HfTi3S8 (space group R-3m) was studied in rev-vdW-DF2, where its volume equals 20.3 Å^3/atom.

CoSn₂Si₂ (space group P1) (spin polarization neglected) was studied in r2SCAN meta-GGA, where its volume equals 22.7 Å^3/atom.

Within DFT (PBEsol), MgY₃C (space group Pm3̄m) is found to have a volume of 24.0 Å^3/atom.

Within r2SCAN meta-GGA, Sr₂MgCrN₄ (space group Pmmn) is found to have a volume of 15.0 Å^3/atom.

Within r2SCAN meta-GGA, Sc₃Ga₅ (space group Pnma) is found to have a volume of 18.0 Å^3/atom.

CaYCu₁₀ (space group Pmmm) was studied in r2SCAN meta-GGA, where its volume equals 14.6 Å^3/atom.

N₂O₄ (space group P2₁/c) was studied in r2SCAN+rVV10, where its volume equals 12.2 Å^3/atom. As measured, N2O4 (P21/c) has a volume of 13.54 Å³/atom (228 K, diffraction).

Ni₁₂AlB₅ (space group Immm) was studied in r2SCAN meta-GGA, where its volume equals 9.1 Å^3/atom.

BaIn₂P₂ (space group R3̄m) was studied in r2SCAN meta-GGA, where its volume equals 28.1 Å^3/atom. In experiments on BaIn2P2 (P21/m), the volume is 26.92 Å³/atom (90 K, diffraction).

Co₅NiPt₃ (space group P31m) was studied in PET-OMat-S (machine-learned potential), where its volume equals 12.8 Å^3/atom.

Mn₃N₂ (space group I4/mmm) (+3% uniaxial strain parallel to [001]) was studied in DFT (PBEsol) (remark: not the ground state), where its volume equals 9.4 Å^3/atom.

KRuP (space group P4/nmm) was studied in r2SCAN+rVV10, where its volume equals 21.8 Å^3/atom.

Tl₇SbSe₆ (space group R3) was studied in r2SCAN+rVV10, where its volume equals 31.1 Å^3/atom.

Within DFT (PBEsol), Mn₂CuGa (space group P4/mmm) is found to have a volume of 12.4 Å^3/atom.

GaTaVO6 (space group P42nm) was studied in r2SCAN+U, where its volume equals 10.5 Å^3/atom.

NiPb (space group P4/nmm) was studied in r2SCAN meta-GGA, where its volume equals 21.0 Å^3/atom.

Within r2SCAN+U+rVV10, (NH₄)₃KCu₂Cl₈·4H₂O (space group P4̄) is found to have a volume of 11.5 Å^3/atom.

C₆H₁₀Cl₄N₄Sn (space group P1̄) (under 2 GPa pressure) was studied in r2SCAN+D3(BJ), where its volume equals 11.9 Å^3/atom.

Within DFT (PBEsol), rock-salt YN (-1% uniaxial strain parallel to [001]) is found to have a volume of 14.2 Å^3/atom. Experimentally, unstrained YN (Fm-3m) has a volume of 14.50 Å³/atom (diffraction).

Within DFT (PBEsol), NaLi2YP2 (space group P-3m1) is found to have a volume of 17.2 Å^3/atom.

RaRe2O6 (space group Cmmm) was studied in r2SCAN meta-GGA, where its volume equals 14.1 Å^3/atom.

Ta₇SnO (space group I4̄m2) was studied in r2SCAN meta-GGA, where its volume equals 16.9 Å^3/atom.

NaAlNpO₅ (space group C2/c) was studied in r2SCAN meta-GGA, where its volume equals 13.9 Å^3/atom.

NbNiIn (space group I4mm) was studied in r2SCAN meta-GGA, where its volume equals 16.2 Å^3/atom.